Compound & Symmetry & System & Functional & Cell volume per atom [Å^3/atom] & lab value \\
\hline
Zr2Co2In & P4/mbm & - & r²SCAN & 17.4 & - \\
C6H3F5O3Se & P-1 & external pressure of 1.5 GPa & PBEsol+D3 & 10.0 & - \\
Bi3TaO7 & P-1 & - & r²SCAN & 14.9 & - \\
K2LaPuSe4 & P2/m & - & r2SCAN+rVV10 & 30.9 & - \\
Pd2TiO6 & P21/m & - & r²SCAN & 11.6 & - \\
CsAlS2 & C2/c & - & r2SCAN-L & 30.6 & - \\
C6H6OS4 & Cc & - & r2SCAN+rVV10 & 12.6 & volume 13.40 Å³/atom (293 K, diffraction) \\
NbMo7 & P4/mmm & - & r²SCAN & 15.9 & - \\
SrWN3 & P1 & - & r²SCAN & 14.4 & - \\
Ca3ScNSb2 & Immm & +0.5% [010] uniaxial strain & r²SCAN & 24.5 & - \\
Mg2AgGaTe3Se & Cc & - & HSE & 30.6 & - \\
Er2(CO3)3 & I213 & - & r²SCAN & 13.2 & - \\
Cs(O2)2Cl & I4/mmm & - & r²SCAN & 25.5 & Cs(O2)2Cl (F-43m): volume 21.01 Å³/atom (diffraction) \\
TaW2 & I4/mmm & - & r²SCAN & 16.5 & - \\
SrMgNH & R3m & - & GGA-PBEsol & 14.9 & - \\
LaTaCo & P4/nmm & - & r²SCAN & 20.9 & - \\
Cd2HgBe2S5 & R3m & - & HISS & 20.6 & - \\
ZrPtGe & Pnma & - & HSE & 17.0 & volume 16.91 Å³/atom (295 K, diffraction) \\
ordered FrZn0.5Cd0.5As & P-6m2 & (1+1) SL & r2SCAN-L & 34.4 & - \\
C8H6Se2 & P2_1/c & external pressure of 1 GPa & DFT-LDA & 10.5 & - \\
ScSbSe2 & P2_1/m & - & r2SCAN+rVV10 & 27.5 & - \\
Zr3Pd4 & R-3 & - & r²SCAN & 18.1 & - \\
C18H20N4 & P-1 & - & r2SCAN+rVV10 & 8.8 & volume 9.42 Å³/atom (223 K, diffraction) \\
Rb3DyTm2Te6 & C2/m & - & r2SCAN+rVV10 & 36.0 & - \\
C11H13N5 & C2/c & - & r2SCAN+rVV10 & 8.0 & - \\
Ca2PdSe & R-3m & - & r²SCAN & 25.8 & - \\
Rb2AgAs3Se6 & P21/c & - & r2SCAN+rVV10 & 29.1 & volume 29.29 Å³/atom (diffraction) \\
Ba2Ag2ThSe5 & C2/m & - & r2SCAN+rVV10 & 28.5 & - \\
Rb2Ca2BiP & P4mm & - & r2SCAN+rVV10 & 37.0 & - \\
TaNbSe & P4/nmm & - & r²SCAN & 19.4 & - \\
Fe8RuNi & P3m1 & - & GGA-PBEsol & 10.3 & - \\
AgAuI2 & P6_3/mmc & - & GGA-PBEsol & 34.5 & - \\